[experimental] SrPd2Sb2 (CaBe2Ge2 type, P4/nmm, 10 atoms per cell, polycrystal, 298 K, 1.4 K superconducting phase (LSP), powder XRD): unit cell volume = 230 Å³
[experimental] LuCo4B4 (P42/nmc, 18 atoms per cell, 298 K): unit cell volume = 174 Å³
[experimental] NdFe12B6 (SrNi12B6 type, R-3m, hexagonal axes, 57 atoms per cell, metastable hexagonal phase): unit cell volume = 603 Å³
[experimental] Cs3NpCl4O2 (C2/c, 40 atoms per cell, diffraction): unit cell volume = 1280 Å³
[experimental] CeO2 (Fm-3m, Z = 4, Guinier X-ray powder diffraction): unit cell volume = 158 Å³
[experimental] CrGaFeCo (F-43m, Z = 4, polycrystal, 295 K, X-ray diffraction): unit cell volume = 194 Å³
[experimental] RbNdSe2 (R-3m, hexagonal axes, 12 atoms per cell, 153 K, diffraction): unit cell volume = 383 Å³
[experimental] Mo3Al2C (β-Mn type, P4132, 24 atoms per cell, polycrystal, synthesized at 4 GPa, measured at ambient pressure, powder XRD): unit cell volume = 323 Å³
[experimental] HfOsP (P-62m, Z = 3, powder X-ray diffraction): unit cell volume = 135 Å³
[experimental] MgNi2 (C36, P63/mmc, Z = 8): unit cell volume = 315 Å³
[experimental] BaCl2O8 (Fddd, 88 atoms per cell, 298 K, diffraction): unit cell volume = 1220 Å³
[experimental] Nb3Au (Pm-3n, Z = 2): unit cell volume = 141 Å³
[experimental] SiC (21R, R3m, hexagonal axes, 42 atoms per cell, 300 K): unit cell volume = 432 Å³
[experimental] CoGa3 (CoGa3 type, tP16, P42/mnm, Z = 4): unit cell volume = 254 Å³
[experimental] PbS (Fm-3m, Z = 4, 120 K, diffraction): unit cell volume = 207 Å³
[experimental] YBa2Cu3O6 (tetragonal, P4/mmm, 12 atoms per cell, ceramic, 298 K, neutron powder diffraction): unit cell volume = 175 Å³
[experimental] MgGa2O4 (alloy, Fd-3m, 56 atoms per cell, X-ray diffraction): unit cell volume = 564 Å³
[experimental] YbAgO2 (R-3m, hexagonal axes, Z = 3, diffraction): unit cell volume = 179 Å³
[experimental] CaTiO3 (cubic perovskite, Pm-3m, 5 atoms per cell, pseudocubic): unit cell volume = 57 Å³
[experimental] TiN (NaCl type, Fm-3m, Z = 4): unit cell volume = 76 Å³
[experimental] Cs2NaScI6 (Fm-3m, Z = 4, single crystal, 298 K, single-crystal X-ray diffraction): unit cell volume = 1690 Å³
[experimental] NdZnB5O10 (P21/c, Z = 4, diffraction): unit cell volume = 624 Å³
[experimental] Si (diamond, Fd-3m, 8 atoms per cell): unit cell volume = 158 Å³
[experimental] ZrSiO4 (zircon, I41/amd, Z = 4, synthetic): unit cell volume = 261 Å³
[experimental] Ti2Ni (Fd-3m, Z = 32, diffraction): unit cell volume = 1450 Å³
[experimental] BiOF (tetragonal, E0_1 type, P4/nmm, Z = 2): unit cell volume = 87 Å³
[experimental] Sr4IrO6 (K4CdCl6 type, R-3c, hexagonal axes, 66 atoms per cell): unit cell volume = 976 Å³
[experimental] Nd2AlO3N (tetragonal, I4mm, 14 atoms per cell): unit cell volume = 172 Å³
[experimental] SrLi3MnN3 (R-3, hexagonal axes, Z = 6, diffraction): unit cell volume = 567 Å³
[experimental] K4P21I (Cmcm, 104 atoms per cell, diffraction): unit cell volume = 2730 Å³
[experimental] LiFeCr4O8 (cubic breathing pyrochlore spinel, F-43m, 56 atoms per cell, 300 K, X-ray powder diffraction): unit cell volume = 567 Å³
[experimental] NdSi2Rh2 (I4/mmm, 10 atoms per cell, diffraction): unit cell volume = 167 Å³